{"formula": "rock-salt lanthanum mononitride", "xc": "HSE06", "calculated band gap [eV]": 0.79}
{"formula": "Fe6Ti4O15", "sg": "No. 2", "xc": "HSE06", "calculated band gap [eV]": 1.32}
{"formula": "KRuBr6", "sg": "No. 216", "xc": "HSE06", "calculated band gap [eV]": 0.70}
{"formula": "Cu2FeGeS4", "sg": "No. 31", "xc": "HSE06", "calculated band gap [eV]": 2.08}
{"formula": "MgGa", "sg": "No. 187", "xc": "PBEsol", "calculated band gap [eV]": 0.00}
{"formula": "Cu2ZnSnSe4 (copper zinc tin selenide)", "sg": "No. 121", "xc": "HSE12", "calculated band gap [eV]": 0.94, "measured": "Cu2ZnSnSe4 (I-4): band gap = 1.0 eV (direct)"}
{"formula": "NaPbN", "sg": "No. 2", "xc": "HSE06", "calculated band gap [eV]": 0.00}
{"formula": "TlSeO3", "sg": "P21/c", "xc": "HSE06", "calculated band gap [eV]": 2.80}
{"formula": "ZrPtS2Se2", "sg": "No. 156", "xc": "r2SCAN+D3(BJ)", "calculated band gap [eV]": 0.49}
{"formula": "Hg2Zn3Se3Te2", "sg": "No. 8", "xc": "HSE06", "calculated band gap [eV]": 0.83}
{"formula": "C12H10CuIN4", "sg": "No. 2", "xc": "HSE06", "calculated band gap [eV]": 3.34}
{"formula": "Cs(C2HO4)(C2H2O4)·2H2O", "sg": "No. 2", "xc": "HSE06", "calculated band gap [eV]": 4.87}
{"formula": "BaNbRhO6(11-20)", "sg": "No. 149", "case": "film thickness 10.5 Å", "xc": "HSE06", "calculated band gap [eV]": 1.90}
{"formula": "Sr2YTaO6 (strontium yttrium tantalate)", "sg": "No. 14", "xc": "GW (G₀W₀@r2SCAN)", "calculated band gap [eV]": 6.15, "measured": "band gap = 4.7 eV (powder, diffuse reflectance)"}
{"formula": "CdGa4ON4", "sg": "P63mc", "xc": "DD-r2SCANH with spin-orbit coupling", "calculated band gap [eV]": 2.63}
{"formula": "FeGe2", "sg": "I4/mcm", "case": "+0.8% biaxial strain in the (110) plane", "xc": "LDA", "calculated band gap [eV]": 0.00, "measured": "unstrained FeGe2 (I4/mcm): band gap = 0 eV (metallic, no gap)"}
{"formula": "C16Co3CrNO14", "sg": "P21/m", "case": "at 6 GPa", "xc": "DD-RSH-CAM", "calculated band gap [eV]": 4.57}
{"formula": "Ba2TcO4", "sg": "No. 139", "xc": "HSE06", "calculated band gap [eV]": 2.91}
{"formula": "AgAl", "sg": "Pmmn", "xc": "r2SCAN", "calculated band gap [eV]": 0.00}
{"formula": "Nb3ZrSi2Sn2", "sg": "No. 187", "xc": "HSEsol", "calculated band gap [eV]": 0.00}
{"formula": "Ti2Ni3Zn", "sg": "P-3m1", "xc": "r2SCAN", "calculated band gap [eV]": 0.00}
{"formula": "InPS3", "sg": "No. 71", "xc": "PBEsol", "calculated band gap [eV]": 1.13}
{"formula": "TlSnSbO6", "sg": "No. 102", "xc": "HSE06", "calculated band gap [eV]": 1.69}
{"formula": "HgS (mercury(II) sulfide)", "sg": "No. 186", "case": "with the lattice vectors of HgSe", "xc": "HSE06", "calculated band gap [eV]": 0.29, "measured": "unstrained HgS (trigonal): band gap = 2.0 eV (approximate value)"}
{"formula": "Co5Ni3Ru2", "sg": "Amm2", "xc": "HSE06", "calculated band gap [eV]": 0.00}
{"formula": "Cu3AsS4", "sg": "No. 215", "case": "under uniaxial strain of +3% in the [001] direction", "xc": "AM05", "calculated band gap [eV]": 0.00, "measured": "unstrained Cu3AsS4 (enargite, Pmn21): band gap = 1.28 eV"}
{"formula": "CaAg2GeSe4", "sg": "No. 23", "xc": "HSE06", "calculated band gap [eV]": 0.63}
{"formula": "Ti2ICl3", "sg": "No. 31", "xc": "HSE06", "calculated band gap [eV]": 2.61}
{"formula": "Li4Fe4CoAs5", "sg": "No. 85", "xc": "r2SCAN", "calculated band gap [eV]": 0.00}
{"formula": "LaAg2F6", "sg": "No. 12", "xc": "HSE06", "calculated band gap [eV]": 0.00}
{"formula": "Na2InGaGe4N8", "sg": "No. 1", "xc": "HSE06", "calculated band gap [eV]": 2.88}
{"formula": "lambda-tantalum(V) oxide", "xc": "r2SCANh", "calculated band gap [eV]": 3.55, "measured": "Ta2O5 (phase not stated): band gap = 3.9 eV"}